Simulation summary

With MACE-MPA-0 (machine-learned potential), we obtain for Ti2InB (P63/mmc, #194) (remark: without LO-TO splitting) a highest optical phonon frequency at Γ of 438 cm⁻¹. With PBEsol, quasi-harmonic to first order, we obtain for BaAu5 (P6/mmm, #191) a direction-averaged linear CTE at room temperature from PBEsol of 15.9 ×10⁻⁶ K⁻¹, a DFT-PBEsol average linear TEC in the range 300–1000 K of 16.2 ×10⁻⁶ K⁻¹, a GGA-PBEsol mean Grüneisen coefficient at room temperature of 2.44 and a thermal pressure coefficient αK_T at room temperature (PBEsol) of 4.68 MPa/K. Calculations on Sr2OsN3 (Imm2, #44) with DFT-r2SCAN yield a r2SCAN plasma frequency anisotropy ωp,max/ωp,mid of 6.1. With r²SCAN+U fit to orders, Monte Carlo, we obtain for CoMnF6 (P2/c) (transition: Néel) a Néel point from a spin-model fit to magnetic orders of 233 K. With phonons alone in r²SCAN, at 300 K, we obtain for Zr2Si (I4/mcm, #140) a mean free path of conduction electrons at room temperature with the r2SCAN meta-GGA of 9.9 nm. Calculations on LuNi4Sn (F-43m, #216) with DFT-r2SCAN yield a cell volume per atom of 13.9 Å^3/atom. In experiments on it, the volume is 14.18 Å³/atom (diffraction). Calculations on tungsten substituting for molybdenum in WC-type MoN (doped with 12.5% tungsten) with DFT-PBE yield a lattice parameter along the a axis of 2.873 Å, a lattice parameter c of 2.860 Å, an average distance from the dopant site to its 6 nearest neighbors of 2.170 Å and a volume change per atom of 0.271 %. Calculations on Eu3Pd4Si4 (Immm) with DFT-r2SCAN yield a net magnetic moment μ of 0.00 μ_B/atom. With Boltzmann transport at a constant relaxation time (r²SCAN's bands fitted to HSE06's, with spin-orbit coupling), we obtain for YTeCl (Pmmn) (temperature: 600, bands: hse06, doping: 20) a p-type Seebeck coefficient S (CRTA, p = 10²⁰ cm⁻³, T = 600 K) of 159 μV/K, an inertial (conductivity) effective mass at 600 K with 10²⁰ holes/cm³ of 0.50 m_e, a complexity factor (p-type, 10²⁰ carriers/cm³, 600 K) of 1.7, a p-type PF_max (600 K, τ = 10 fs) of 14.2 μW/(cm K²), a maximum p-type power factor along the best axis at 600 K (τ = 10 fs) of 29.8 μW/(cm K²) and a ratio of the maximum p-type power factor along the best axis to the worst-axis power factor at the same carrier concentration and 600 K of 826.5. With DFT-PBE, we obtain for EuOs4B4 (P42/nmc, #137) a shear elastic modulus of 87 GPa and a Young modulus of 233 GPa. With r²SCAN+D4, we obtain for LuOCl (P4/nmm, #129) a computed min. direct gap of 5.50 eV. With DFT-PBEsol, we obtain for HfTi2CN2 (P3m1, #156) (remark: without LO-TO splitting) a highest optical phonon frequency at Γ of 647 cm⁻¹.